With hybrid DFT (HSE06), we obtain for the (001) face of Li2 O3 Te1 in #15 (terminated by Te over O, from the bulk band edges) a surface electron affinity of 1.4 eV.

With hybrid DFT (HSE06), we obtain for the (001) surface of Sr2MgRhO6 in I4/m (ending in MgRhO4 over Sr2O2, from the bulk band edges) a surface electron affinity of 5.7 eV.

With DFT (r2SCAN), we obtain for the (011) face of Ga1 Ir1 S1 in #31 (terminated by half a layer of S over Ga, from the bulk band edges) a surface electron affinity of 4.4 eV.

With hybrid DFT (HSE06), we obtain for the (11-20) surface of AcCl3 in P63/m (ending in Cl over Cl, from the bulk band edges) a surface electron affinity of 2.3 eV.

Calculations on the (010) face of monoclinic MnGeO$_{3}$ (terminated by 2 O over Mn, from the bulk band edges) with r2SCAN+U yield a surface electron affinity of 4.0 eV.

Calculations on the (010) face of Al4 As2 Ga1 Sb3 in #8 (film thickness 4.2 Å) with DFT (r2SCAN) yield a surface electron affinity of 3.7 eV.

Calculations on the (210) face of ordered GaAs$_{0.75}$P$_{0.25}$ in #215 (terminated by half a layer of As over 2 Ga, from the bulk band edges) with DFT (r2SCAN) yield a surface electron affinity of 3.7 eV.

With DFT (r2SCAN), we obtain for a 2D form of Br1 Ca1 O1 in #12 (3-layer slab) a surface electron affinity of 4.2 eV.

With DFT (r2SCAN), we obtain for the (111) face of Cu2 Lu1 O4 in #15 (terminated by O over O and LuO, from the bulk band edges) a surface electron affinity of 5.1 eV.

Calculations on a slab cut parallel to the (001) plane of Hf1 In2 O5 (film thickness ~11 Å, plane indexed on the ordered lattice, V replacing the outermost In atoms) with DFT (r2SCAN) yield an electron affinity of 3.6 eV.

With hybrid DFT (HSE06), we obtain for the (001) face of double perovskite Ca$_{3}$WO$_{6}$ (terminated by O over Ca, from the bulk band edges) a surface electron affinity of 1.4 eV.

With DFT-PBEsol, we obtain for the (11$\bar{2}$0) face of wurtsalt ZnZrN$_{2}$ (film thickness 6.5 Å) a surface electron affinity of 2.3 eV.

Calculations on the (100) surface of Cu6Fe2SnS8 in P-4m2 (ending in Cu2S2 over CuFe2S2, from the bulk band edges) with DFT (r2SCAN) yield a surface electron affinity of 5.5 eV.

Calculations on a neutral W-on-Mo antisite (W$_\text{Mo}$) (site 1 of 2) in a sheet of ordered W$_{0.6}$Mo$_{0.4}$S$_{2}$ (cell size N$_{atoms}$ = 30) with DFT-PBEsol yield an electron affinity of 3.9 eV.

Calculations on the (111) face of Ir1 O4 Sr1 in #15 (terminated by O over O and O, from the bulk band edges) with hybrid DFT (HSE06) yield a surface electron affinity of 4.9 eV.

Calculations on a 2D form of Bi2 Br1 Cl1 O2 in #99 (1 monolayer) with vdW-DF-cx (remark: doubtful) yield a surface electron affinity of 4.9 eV.

Calculations on the (100) face of F4 Mg1 Sr1 in #63 (terminated by F4 Mg1 Sr1 over F4 Mg1 Sr1, from the bulk band edges) with DFT (r2SCAN) yield a surface electron affinity of 0.2 eV.

With hybrid DFT (HSE06), we obtain for the (001) surface of Cu2HgSiTe2Se2 in C2 (ending in half a plane of Hg over Te, from the bulk band edges) a surface electron affinity of 4.2 eV.

With r2SCAN+U, we obtain for the (111) face of spinel CoCr$_{2}$O$_{4}$ (terminated by half a layer of Cr over Co, from the bulk band edges) a surface electron affinity of 1.8 eV.

With hybrid DFT (HSE06), we obtain for the (010) face of C2 O4 Rb2 in #55 (terminated by RbO over C, from the bulk band edges) a surface electron affinity of 1.3 eV.

With r2SCAN+U, we obtain for the (100) face of F6 In1 V1 Zn1 in #5 (terminated by half a layer of F over half a layer of F and F, from the bulk band edges) a surface electron affinity of 4.4 eV.

Calculations on the (110) face of Br4 Cl2 Re1 Tl2 in #12 (film thickness 23.0 Å) with DFT-PBEsol (remark: not the ground state) yield a surface electron affinity of 5.0 eV.

Calculations on the (011) face of C2 O12 P2 Sn4 in #14 (terminated by O over SnO, P and SnO, from the bulk band edges) with hybrid DFT (HSE06) yield a surface electron affinity of 3.7 eV.

With DFT (r2SCAN), we obtain for the (001) face of Cu1 Gd2 Rb1 S4 in #63 (terminated by S over Gd, from the bulk band edges) a surface electron affinity of 3.9 eV.

With DFT (r2SCAN), we obtain for the (110) face of ordered GaSb$_{0.125}$As$_{0.875}$ in #216 (terminated by Ga$_{4}$As$_{4}$ over Ga$_{4}$SbAs$_{3}$, from the bulk band edges) a surface electron affinity of 4.4 eV.

With hybrid DFT (HSE06), we obtain for the (010) face of In2 Se4 Sr1 in #70 (terminated by half a layer of Sr over Se, In$_{2}$Se$_{2}$, Se and Sr, from the bulk band edges) a surface electron affinity of 2.4 eV.

With hybrid DFT (HSE06), we obtain for the (110) face of melilite-type Sr$_{2}$MnGe$_{2}$O$_{7}$ (terminated by Sr over 2 O, from the bulk band edges) a surface electron affinity of 1.7 eV.

With DFT (r2SCAN), we obtain for the (213) surface of YPS4 in I41/acd (ending in S (out of PS) over 2 S (out of Y2S2), S, 2 S, 2 Y (out of Y2S2), P (out of PS) and P3S3, from the bulk band edges) a surface electron affinity of 4.2 eV.

With DFT (r2SCAN), we obtain for the (100) surface of type-I clathrate Si in Pm-3n (ending in 2 Si over 4 Si, from the bulk band edges) a surface electron affinity of 4.1 eV. When Si (Fd-3m) is measured, the surface electron affinity is 3.83 eV ((100) face, angle-resolved UPS).

With optB86b-vdW, we obtain for the (11$\bar{2}$0) face of Cs1 H1 Na1 P1 in #156 (film thickness 5.1 Å) a surface electron affinity of 1.9 eV.

Calculations on the (110) surface of CuAs2O6 in C2/c (ending in O (out of AsO) over As (out of AsO) and 2 O, from the bulk band edges) with DFT (r2SCAN) yield a surface electron affinity of 7.4 eV.

With DFT (r2SCAN), we obtain for the (110) surface of BaMn3(PO4)3 in Imma (ending in half a plane of Mn over O, from the bulk band edges) a surface electron affinity of 5.0 eV.